First-principles data

MgB4 in Pnma, temperature: 300, mass of: Mg, mass: 6.1; Boltzmann equation in the hybrid HSE06, with Mg's mass set to 6.1; average lattice thermal conductivity at 300 K from the Boltzmann transport equation (HSE06, mass of one element changed): 31.04 W m-1 K-1; largest principal value of the HSE06 BTE lattice thermal conductivity tensor at 300 K after mass substitution on one element: 38.23 W m-1 K-1; lattice thermal conductivity along the least conductive direction at 300 K (BTE, HSE06, atomic mass of one element changed): 26.97 W m-1 K-1; κ$_{ph}$ along the most conductive direction divided by κ$_{ph}$ along the least conductive at 300 K (Peierls–Boltzmann equation, HSE06, one element's mass artificially changed): 1.42; directionally averaged lattice thermal conductivity of the isotopically pure crystal at 300 K from the Boltzmann transport equation using HSE06, with an altered atomic mass for one element: 32.59 W m-1 K-1; average phonon linewidth-to-frequency ratio at 300 K from the HSE06 Boltzmann transport equation with the mass of one element altered: 0.94 %
ordered Ga$_{0.75}$Al$_{0.25}$P$_{0.5}$As$_{0.5}$ in P3m1, No. 156; r²SCAN50; computed minimum direct energy gap: 4.139 eV
ZnTa$_2$N$_4$ in Fd$\bar{3}$m, No. 227, electrons; r²SCAN + spin-orbit coupling (remark: The undoped crystal's own electrons and holes change the coefficient by 10 μV/K or more up to 10¹⁸ per cm³ at 600 K and up to 10¹⁹ at 900 K, and the second set's often at heavier doping and lower temperature too. Those values hang on the gap, and on giving electrons and holes the same relaxation time. r2SCAN usually makes a gap too narrow. HSE06 gives these bands a gap of 1.10 eV); Seebeck coefficient at 600 K and a carrier concentration of 1e+18 cm⁻³: -445 μV K⁻¹; Seebeck coefficient at 600 K and a carrier concentration of 1e+19 cm⁻³: -269 μV K⁻¹; Seebeck coefficient at 600 K and a carrier concentration of 1e+20 cm⁻³: -109 μV K⁻¹
SnGeTe2 in R-3m; r²SCAN+rVV10; nearest-neighbour Ge–Te distance: 3.00 Å; nearest-neighbour Sn–Te distance: 3.14 Å
Li$_3$MnTi$_2$S$_6$ in C2/m, No. 12; r²SCAN; energy separation to the next valence band of the same spin: 0.34 eV
La$_2$Ni$_4$GaSi in P$\bar{3}$m1, No. 164; r²SCAN; unscreened Drude plasma energy: 4.50 eV; unscreened plasma energy (minimum over polarisation directions): 2.91 eV; lowest plasmon energy ħω_pl: 12.76 eV; LSPR quality factor −ε′/ε″ (λ = 633 nm): 0.27; solar-weighted absorptance of an optically thick sample: 41 %; light transmittance τ$_v$ of a 10 nm layer: 32 %
ScMgZn in P$\bar{6}$2m, No. 189; r²SCAN; absorptive part of the interband relative permittivity at 3 eV: 7.2; absorptive part of the interband relative permittivity at 5 eV: 10
MgCrPaO6 in C2; HSE06; computed band gap E$_g$: 2.04 eV
TlBi2In3S9 in P21/m; HSE06+D3; ΔE$_f$: -0.54 eV/atom
KTl$_2$InBr$_4$ in P2/m, No. 10; PET-MAD-S 1.6 (machine-learned potential); bulk modulus K: 18 GPa
Rb$_3$WO$_3$F$_3$ in R3, No. 146; r²SCAN; lowest ω$_{opt}$(Γ) (< 0 if imaginary): 53.49 cm-1; average high-frequency dielectric constant: 2.410; orientationally averaged refractive index in the long-wavelength limit: 1.552; signed birefringence (n$_ε$ − n$_ω$): -0.058
Hf$_2$Pd$_2$Zn$_3$ in C2/m, No. 12; r²SCAN; ħω_p: 4.01 eV; Fermi velocity v$_F$ (rms): 4.99 ×10⁵ m/s; product of electrical resistivity ρ and carrier mean free path λ: 16.8 ×10⁻¹⁶ Ω m²; minimum plasma frequency: 3.67 eV; max. plasma freq.: 4.57 eV; resistivity–mean free path product along the best axis: 14.5 ×10⁻¹⁶ Ω m²
Rh$_6$IrPt$_5$ in Immm, No. 71; r²SCAN; R(450 nm): 76 %; R(550 nm): 79 %; R(633 nm): 81 %; R(650 nm): 81 %
TaAg$_2$Pt$_2$ in Cm, No. 8; r²SCAN+SOC; cell volume per atom: 16.2 Å³ per atom
Zr$_5$GaSn$_3$ in P6$_3$/mcm, No. 193; r²SCAN; bulk modulus K: 115 GPa
CeRhIn$_5$ in P4/mmm, No. 123; r²SCAN; volume dependence of the magnetic moment, ∂ln m/∂ln V: 0.65; bulk modulus −V(∂P/∂V): 73.6 GPa [experimental value: bulk modulus 78.4 GPa (tetragonal HoCoGa5 type, powder, 295 K, high-pressure x-ray diffraction)]
ordered In$_{1.5}$Ga$_{0.5}$O$_3$ in Ia$\bar{3}$, No. 206, Mn in an interstitial position; r²SCAN, against HSE06's band edges; depth of the defect's deepest level from the nearer band edge: 1.34 eV
CuCoIrO$_6$ in P31c, No. 159; r²SCAN+U; total magnetic moment per atom: 0.00 μB/atom
SrAg$_5$ in F$\bar{4}$3m, No. 216, on the lattice of LaAg5; r²SCAN; mean distance to the closest neighbouring atom: 2.939 Å; average of the 16 shortest interatomic distances from the Sr site: 3.308 Å
NaAgGa$_2$Te$_4$ in I$\bar{4}$, No. 82, -0.75% biaxial strain in the (001) plane; PET-OMat-S (machine-learned potential); lowest ω$_{opt}$(Γ) (< 0 if imaginary): 25.17 cm-1
Gd$_3$AlCrS$_7$ in P1, No. 1, at 600 K; r²SCAN; lattice thermal conductivity along the a axis within a single 100 nm grain: 0.76 W m-1 K-1; phonon thermal conductivity in the b direction inside one 100 nm grain: 0.61 W m-1 K-1; κ$_L$ along c in a single 100 nm grain: 0.61 W m-1 K-1
orthorhombic Nd$_2$TiO$_5$, at 300 K; r²SCAN; 100 × F$_{cubic}$/F$_{harmonic}$ at classical thermal displacements: 14; percent 4-phonon contribution to τ⁻¹ of heat-carrying phonons: 4; percentage of lattice thermal conductivity from wave-like tunnelling: 9
Ni$_2$ZrSnO$_6$ in R3, No. 146, spins alternating (0001) planes; PBEsol+SOC (remark: doubtful: it includes the strain energy of another functional's geometry); energy with respect to the ferromagnetically initialized state: -63.19 meV per Ni atom
SrCaFe$_2$O$_5$ in Pna2$_1$, No. 33; r²SCAN+U shifted to the HSE06 gap; absorption threshold for vertical transitions at α = 1 μm⁻¹: 3.58 eV; computed absorption edge offset above E$_g$: 0.32 eV; absorption threshold for vertical transitions at α = 10 μm⁻¹: 4.27 eV; absorption coefficient at 589 nm from direct transitions: 0.00 per μm; η$_{max}$ of an ideal 0.5 μm thick solar cell (direct transitions only): 1.1 %